Cu2CdSnTe4 (I-42m, Z = 2, powder) by measurement -> unit cell volume 470.8 Å³, or 29.43 Å³ per atom